First-principles data

| compound | space group | case | measured | method | remark | result |
|---|---|---|---|---|---|---|
| ordered Sn0.25Ge0.5Si0.25 | I-42d | - | - | r²SCAN | - | E(VB) − E(VB−1) 0.00 eV |
| YMn0.75Ti0.25O3 | Pnma | random solid solution | - | HSE06 | - | computed electronic band gap 1.77 eV |
| FeNi5 | P4/mmm | - | - | EAM (force field) | - | volume per atom 11.0 Å^3/atom |
| Sr2VO3(PO4) | Cm | - | - | r²SCAN | - | largest linear electro-optic coefficient 6.72 pm/V; largest EO figure of merit n³r 35.3 pm/V; largest electro-optic n³r normalised to the permittivity along the field 4.27 pm/V |
| Cu2ZnSn0.375Ge0.625S4 | Pmn21 | random solid solution | - | HSE06 | - | computed band gap including spin-orbit coupling 1.54 eV; computed bowing constant of the band gap 0.11 eV |
| La3IrNi2Zn3 intermetallic | P-62m | (10-10) face, 12.3 Å thick film | - | HSE06 | - | density of states N(E) averaged over approximately EF ± 0.2 eV 0.571 states/eV per atom |
| beta-WO3 | Pbcn | O 1s core level, reference: IrO2, in space group 136 | - | r²SCAN | - | core-level-to-VBM binding energy difference 528.18 eV; chemical shift of the core level -1.82 eV; core-level shift in the initial-state approximation -2.98 eV; final-state contribution to the CLS 1.16 eV |
| P63/mmc Zr(10-10) on Pnma LaBO3(101) | - | - | - | r2SCAN+rVV10 with HSE06 band edges | this method failed a lab check: a barrier's change between two metals on one substrate | n-SBH 1.75 eV; p-SBH 4.99 eV |
| Fe3Al4Si | C2/c | double counting: fixed, bands: pbesol, kelvin: 600 | - | PBEsol+DMFT at 600 K with a fixed double counting | - | magnetic-ion character at the poorer band edge in DMFT, set to 0 if gapless or if a wide band determines the gap 0.00 % |
| Na3Ca2TcO6 (sodium calcium technetium oxide) | C2/m | - | - | r²SCAN | - | electron effective mass along a direction 15° from [001] 12 m₀; me* perpendicular to that axis 26 m₀ |
| ZnBe3Se4 (zinc beryllium selenide) | P-43m | - | - | r²SCAN | - | EFG tensor eigenvalue Vzz for Zn 0.00 ×10²¹ V/m²; EFG tensor eigenvalue Vzz for Be -0.092 ×10²¹ V/m²; quadrupole asymmetry parameter for beryllium 0.00; Be NQCC (absolute value) 0.118 MHz; highest-frequency Be NQR line 0.059 MHz; EFG tensor eigenvalue Vzz for Se -1.61 ×10²¹ V/m² |
| NiSb23O33(OH)3·H2O | P1 | - | - | HSE06 | - | computed minimum direct band gap 3.11 eV; computed band gap including spin-orbit coupling 3.02 eV |
| CuSi2P3 | Imm2 | holes | - | r2SCAN+SOC | The undoped crystal's own electrons and holes change the coefficient by 10 μV/K or more up to 10²⁰ per cm³ at 300 K, up to 10²⁰ at 600 K and up to 10²⁰ at 900 K, and the second set's often at heavier doping and lower temperature too. Those values, of which some even have their sign reversed, hang on the overlap, and on giving electrons and holes the same relaxation time. r2SCAN can close a real gap. HSE06 gives these bands a gap of 0.27 eV | largest ratio of power factor to scattering time at room temperature 6.8 ×10¹⁰ W/(m K² s); largest ratio of power factor to scattering time at 600 K 13 ×10¹⁰ W/(m K² s); largest ratio of power factor to scattering time at 900 K 16 ×10¹⁰ W/(m K² s) |
| Sc2VB6 | P6/mmm | - | - | r²SCAN | - | Sc 3d partial density of states at the Fermi level per eV per Sc atom 0.33; V 3d partial density of states at the Fermi level per eV per V atom 0.41; B 2p partial density of states at the Fermi level per eV per B atom 0.066 |
| In4Ga2AsP3Sb2 | P1 | - | - | r2SCAN+D3(BJ) | - | me* 0.04 m₀ |
| Co3Pt4Cu5 intermetallic | P3m1 | - | - | HSE12s | doubtful: the cell isn't fully relaxed | density of states N(E) averaged over approximately EF ± 0.4 eV 0.378 states/eV per atom; spin polarization near the Fermi level -24.24 %; maximum site-projected spin moment 2.420 Bohr magnetons |
| Rb2(NH3)2C2 | C2/m | - | - | r²SCAN | - | shear elastic modulus 7.5 GPa; Young's modulus 19.9 GPa; Poisson's ratio 0.32; crystal density 2.53 g/cm^3; modulus of hydrostatic compression 16.4 GPa; elastic anisotropy index Aᵁ 3.3 |
| cubic Pd13Te3 (111) on hexagonal Hf3Al3C5 (0001) | - | - | - | r2SCAN+rVV10 | - | work of separation 3.73 J m-2; shortest distance across the interface 2.28 Å; contact potential 1.46 eV |
| V4MoMn5 | P4/mmm | - | - | r²SCAN | - | V 3d electron count per atom (filled states) 3.9; barycentre of the filled part of the V 3d band referenced to the Fermi energy -1.98 eV; Mo 4d electron count per atom (filled states) 5.4; barycentre of the filled part of the Mo 4d band referenced to the Fermi energy -2.53 eV; Mn 3d electron count per atom (filled states) 5.8; barycentre of the filled part of the Mn 3d band referenced to the Fermi energy -2.47 eV |
| Fe5Co2Ni intermetallic | F222 | - | - | MACE-MPA-0 (machine-learned potential) | without LO-TO splitting | highest phonon wavenumber at q = 0 (without LO–TO splitting) 222 cm⁻¹ |
| ordered Mg0.4Cd0.2Zn0.4S | I-4m2 | temperature: 300 K | - | r²SCAN | - | lattice thermal conductivity κL 9.4 W/m·K; lattice contribution to thermal conductivity in the isotopically pure limit 9.7 W/m·K; lattice thermal conductivity including grain-boundary scattering (100 nm grains) 4.7 W/m·K; phonon thermal diffusivity 5.5 mm²/s; heat capacity at constant volume (Cv) 1.70 MJ/(m³ K); heat-capacity-weighted anharmonic linewidth-to-frequency ratio in percent 1.4 |
| BaCu2AlSe4 (barium copper aluminum selenide) | I222 | - | - | r2SCAN+rVV10 | - | EFG tensor eigenvalue Vzz for Se -18.9 ×10²¹ V/m²; quadrupole asymmetry parameter for selenium 0.66 |
| ordered CsBaAs0.5Sb0.5 | P4mm | - | - | SevenNet-0 (machine-learned potential) | doubtful: it relaxed to a cell whose proportions differ from the given one's by over 8% | bulk modulus K 15 GPa |
| Al2(CN2)3 | R-3c | - | - | r²SCAN | - | Al 3p electron count per atom (filled states) 1.0; band center ε_3p − E_VBM of occupied Al states -5.72 eV; C 2p electron count per atom (filled states) 1.9; band center ε_2p − E_VBM of occupied C states -5.00 eV; N 2p electron count per atom (filled states) 4.0; band center ε_2p − E_VBM of occupied N states -3.80 eV |
| La4SiN2 | Cmcm | - | - | r²SCAN | metallic, and in good metals electrons carry most of the heat | ratio of bulk modulus to shear modulus 2.10; longitudinal elastic wave velocity (vl) 4.47 km/s; transverse sound velocity 2.41 km/s; Debye velocity 2.69 km/s; Debye temperature TD 282 K; theoretical minimum κL 0.64 W/m·K |
| Sr2Pb2CuFeO6 | Pmc21 | - | - | r2SCAN+U shifted to the HSE06 gap | - | RI (long-wavelength limit) 2.32; clamped-ion dielectric permittivity ε(∞) 5.38; RI at 589 nm 2.47; birefringence in the long-wavelength limit 0.094; double refraction for 589 nm light 0.123; direct-transition absorption onset at α = 1 × 10⁴ cm⁻¹ 3.05 eV |
| Cu4Zn5 intermetallic | I4/mmm | (001) in-plane biaxial strain of +2%, no out-of-plane cell relaxation | - | r²SCAN | doubtful | strain energy 7.800 meV atom⁻¹ |
| BaMnRhO6 (barium manganese rhodium oxide) | P312 | temperature: 300 K | - | r²SCAN | - | median free path of the heat carriers 15 nm; median speed of heat-carrying phonons 2.5 km/s; τ_median of heat-conducting phonons 6.8 ps |
| tetragonal Mo2B | I4/mcm | - | - | PBEsol+DMFT at 600 K with a fixed double counting | - | magnetic-ion character at the poorer band edge in DMFT, set to 0 if gapless or if a wide band determines the gap 0.00 % |
| CaAu2F12 | C2 | - | - | r2SCAN+rVV10 | - | me* 6.30 m₀ |
| Cu2Sb-type MnAlGe | P4/nmm | - | band gap = 0 eV (metallic, no gap) | PBEsol+DMFT at 600 K with a fixed double counting, paramagnetic | - | charge gap of the paramagnetic DMFT solution 0.0 eV; maximum root-mean-square z component of the instantaneous local moment in DMFT 2.71 Bohr magnetons; long-time local moment from DMFT 2.15 Bohr magnetons |
| LiAuGa2Te4 (lithium gold gallium telluride) | I-4 | - | - | r2SCAN+rVV10 shifted to the HSE06 gap | - | computed absorption onset relative to the band gap 0.08 eV; direct-transition absorption onset at α = 10 × 10⁴ cm⁻¹ 2.27 eV; direct absorption coefficient at 589 nm 5.9 per μm; ideal solar cell efficiency for a 0.5 μm thick absorber with direct absorption only 29.0 % |